Calculated properties

r²SCAN run on tetragonal LaOF finished: formation energy = -4.16 eV per atom; vs lab value: LaOF (R-3m): formation enthalpy -1211 kJ/mol, or -4.184 eV/atom (powder, 298 K, oxide melt drop solution calorimetry)
PET-OMat-S (machine-learned potential) run on Sr₂PtZn [No. 11] finished: formation energy = -0.61 eV per atom
PET-MAD-S 1.6 (machine-learned potential) run on MgCuZn₂ [No. 139] finished: formation energy = -0.08 eV per atom
optB88-vdW run on MgSn₃O₄ [No. 25] (remark: doubtful: it includes the strain energy of another functional's geometry) finished: formation energy = -1.77 eV per atom
r²SCAN+rVV10 run on Ba₂HgSb₂ [No. 36] finished: formation energy = -1.02 eV per atom
r²SCAN run on Ti2ZnGa [P4/mmm] finished: formation energy = -0.42 eV per atom
r²SCAN run on MnAu3 [Pmmn] finished: formation energy = -0.23 eV per atom
r²SCAN run on Fe₄Pt [No. 166] finished: formation energy = -0.17 eV per atom
PBEsol+D3 run on Cu2AlBSe4 [I-4] finished: formation energy = -0.36 eV per atom
r²SCAN run on CrN₂ [No. 187] finished: formation energy = -0.33 eV per atom
r²SCAN run on Hf₃ZrRh₂ [No. 123] finished: formation energy = -0.61 eV per atom
r²SCAN+U run on Co₂Fe₃W(PO₄)₆ [No. 146] finished: formation energy = -2.18 eV per atom
SCAN+rVV10 run on LaFeSi₂ [No. 63] (remark: doubtful: it includes the strain energy of another functional's geometry) finished: formation energy = -0.59 eV per atom
rev-vdW-DF2 run on InC₃Te [No. 187] finished: formation energy = -0.10 eV per atom
LDA run on Sr3Ga3TaSi2O14 [P321] finished: formation energy = -3.00 eV per atom
r²SCAN run on VMn₂Co [No. 225] finished: formation energy = -0.19 eV per atom
r²SCAN run on InB₃P₃Sb [No. 160] finished: formation energy = 0.10 eV per atom
r²SCAN+rVV10 run on CaCdGe₂As₄ [No. 82] finished: formation energy = -0.30 eV per atom
SCAN+rVV10 run on D022 NbAl₃ (remark: doubtful: it includes the strain energy of another functional's geometry) finished: formation energy = -0.47 eV per atom
r²SCAN run on Y₂FeZnC [No. 123] finished: formation energy = -0.35 eV per atom
r²SCAN run on Mg₄Ni [No. 87] finished: formation energy = -0.05 eV per atom
HSE06 run on InRhPdZn [F-43m] finished: formation energy = -0.66 eV per atom
r²SCAN run on Ti₃C₂As [No. 166] finished: formation energy = -1.00 eV per atom
r²SCAN run on Sc₃PdGe₃ [No. 12] finished: formation energy = -0.92 eV per atom
r²SCAN+rVV10 run on K₃LiU₃S₈ [No. 166] finished: formation energy = -1.71 eV per atom
r²SCAN run on Be₃CoSe₄ [No. 121] finished: formation energy = -0.75 eV per atom
r²SCAN run on La₂PdCu₃Al₄ [No. 115] finished: formation energy = -0.52 eV per atom
r²SCAN run on GaZr₃N₂ [No. 194] finished: formation energy = -1.48 eV per atom
HSE06 run on Li2TiF6 [P42/mnm] finished: formation energy = -3.40 eV per atom
SevenNet-0 (machine-learned potential) run on NiAl₂B₂ [No. 127] finished: formation energy = -0.17 eV per atom
r²SCAN+rVV10 run on CdMgSSe [No. 156] finished: formation energy = -1.16 eV per atom
OFR2 run on Sc3PtAu2 [P4/mmm] (remark: doubtful: it includes the strain energy of another functional's geometry) finished: formation energy = -0.97 eV per atom